{"formula": "Nb3VSe10", "sg": "Pm", "case": "-1% biaxial strain in the (001) plane", "xc": "rev-vdW-DF2", "density of states within about 0.4 eV of the Fermi energy [states/eV per atom]": 0.257, "E_strain [meV/atom]": 1.460, "⟨σ∥⟩ (tension positive) [GPa]": -0.921}
{"formula": "CrPd5Au2", "sg": "I4/mmm", "xc": "r2SCAN", "atomic volume [Å³ per atom]": 15.5}
{"formula": "Ge3SbSe6", "sg": "P21/m", "case": "(10-1) surface, ending in Se over Ge, Se and Ge", "xc": "r2SCAN+rVV10", "WF [eV]": 5.13}
{"formula": "Na2Cd(SO4)2", "sg": "C2/c, no. 15", "xc": "HSE06", "high-frequency relative permittivity": 2.46, "real part of the refractive index": 1.57, "n_max − n_min": 0.025, "normal-incidence reflectance below the band gap": 0.049, "electronic polarizability [Å³ per formula unit]": 12.6}
{"formula": "CaFeOTe", "sg": "Cmcm", "xc": "MACE-MPA-0 (machine-learned potential)", "elastic Debye temperature θD [K]": 276.4}
{"formula": "Ni2ZnSi2", "sg": "P-3m1", "xc": "r2SCAN", "αV/3 at 300 K (r2SCAN, full QHA) [10⁻⁶/K]": 12.2, "percentage of the positive CTE contribution offset by negative-Grüneisen modes at 300 K (r2SCAN) [%]": 0.00}
{"formula": "RbCuMn2Cl8", "sg": "P-3", "xc": "r2SCAN+U+rVV10", "net magnetization [μ_B/atom]": 0.67}
{"formula": "In4GeO4", "sg": "Cmc21", "xc": "SevenNet-l3i5 (machine-learned potential)", "wavenumber of the lowest-lying optical phonon at the Brillouin zone centre (negative if imaginary) [cm^-1]": 23.68}
{"formula": "CuCoCr4S8", "sg": "F-43m", "xc": "r2SCAN", "formation energy from the elements [eV atom⁻¹]": -0.91}
{"formula": "Sr7Al2Ti4V2As2O17", "sg": "I4/mmm, no. 139", "case": "double counting: following, bands: pbesol, kelvin: 600", "xc": "PBEsol+DMFT at 600 K", "spectral weight on magnetic ions normalised to the total at the poorer edge of the DMFT energy gap, assigned 0 if there is no gap or a broad band sets it [%]": 0.00}
{"formula": "SrMg2ZnSn intermetallic", "sg": "I4mm, no. 107", "xc": "r2SCAN", "Sr 4d partial density of states at the Fermi level per eV per Sr atom": 0.42, "Zn 3d partial density of states at the Fermi level per eV per Zn atom": 0.005, "Sn 5s partial density of states at the Fermi level per eV per Sn atom": 0.021, "Sn 5p partial density of states at the Fermi level per eV per Sn atom": 0.40}
{"formula": "alpha-NaFeO2", "sg": "R-3m", "xc": "r2SCAN+U+rVV10", "net magnetization [μ_B/atom]": 0.00, "measured": "saturation moment per atom 1.25 μB (in a saturating field, pulsed-field magnetization to 25 T)"}
{"formula": "SnGeAs2", "sg": "Ima2", "xc": "HSE06", "computed band gap Eg [eV]": 0.00}
{"formula": "MnCuAu4 intermetallic", "sg": "C2/m, no. 12", "xc": "r2SCAN", "elastic stiffness C44 [GPa]": 49.4, "elastic stiffness C55 [GPa]": 29.7, "elastic stiffness C66 [GPa]": 63.2, "elastic stiffness C15 [GPa]": -12.4, "elastic stiffness C25 [GPa]": -1.6, "elastic stiffness C35 [GPa]": 12.3}
{"formula": "defect chalcopyrite ZnAl2Se4", "case": "aluminum self-interstitial, in the growth limit that most favours this defect", "xc": "r2SCAN with HSE06 band edges", "defect formation energy ΔHD,q (q = +1, EF = EV) [eV]": 0.34, "defect formation energy ΔHD,q (q = 0, EF = EV) [eV]": 3.59, "defect formation energy ΔHD,q (q = -1, EF = EV) [eV]": 6.90}
{"formula": "copper gold germanide (CuAu8Ge2)", "sg": "C2/m, no. 12", "xc": "r2SCAN", "real permittivity ε′ at 633 nm": -13, "absorptive part ε2 of the complex permittivity for 633 nm light": 20}
{"formula": "sodium copper arsenide (Na2CuAs)", "sg": "Cmcm, no. 63", "case": "n-type carriers", "xc": "HSE06 with spin–orbit coupling", "thermopower S with 1e+18 carriers/cm³ at 900 K [uV/K]": -620, "thermopower S with 1e+19 carriers/cm³ at 900 K [uV/K]": -423, "thermopower S with 1e+20 carriers/cm³ at 900 K [uV/K]": -235, "thermopower S with 1e+21 carriers/cm³ at 900 K [uV/K]": -89}
{"formula": "calcium lanthanum palladium oxide (CaLa2PdO6)", "sg": "P21/c, no. 14", "xc": "r2SCAN", "bulk modulus [GPa]": 147}
{"formula": "MgHf2Pt2 intermetallic", "sg": "P4/mbm, no. 127", "xc": "r2SCAN", "bulk modulus [GPa]": 152}
{"formula": "gold sulfide (AuS)", "sg": "Fm-3m, no. 225", "xc": "vdW-DF3-opt2", "bulk modulus [GPa]": 114}
{"formula": "La3CuGeSe7", "sg": "P63, no. 173", "case": "copper antisite on the lanthanum site", "xc": "HSE06", "(2+/+) defect level above the top of the valence band [eV]": 0.01, "(2+/+) defect level below the bottom of the conduction band [eV]": 2.14, "(+/0) defect level below the bottom of the conduction band [eV]": 1.94, "(0/−) defect level below the bottom of the conduction band [eV]": 1.93}
{"formula": "AgPtRhO4", "sg": "P2/m", "xc": "r2SCAN", "calculated density [g/cm3]": 7.64, "energy relative to competing phases [meV/atom]": 66, "atomisation energy per atom [eV atom⁻¹]": 4.24}
{"formula": "magnesium zirconium oxide (MgZrO3)", "sg": "R-3, no. 148", "xc": "r2SCAN", "self-trapping energy EST for electrons [eV]": 0.71, "energy of the self-trapped electron level below the conduction band edge [eV]": 1.95, "self-trapping energy EST of an electron polaron on a metal or metalloid atom [eV]": 0.71}
{"formula": "Zr3SnO4F6", "sg": "Fm-3m, no. 225", "xc": "HSE06", "high-frequency relative permittivity": 3.95, "real part of the refractive index": 1.99, "n_max − n_min": 0.000, "normal-incidence reflectance below the band gap": 0.109, "electronic polarizability [Å³ per formula unit]": 19.2}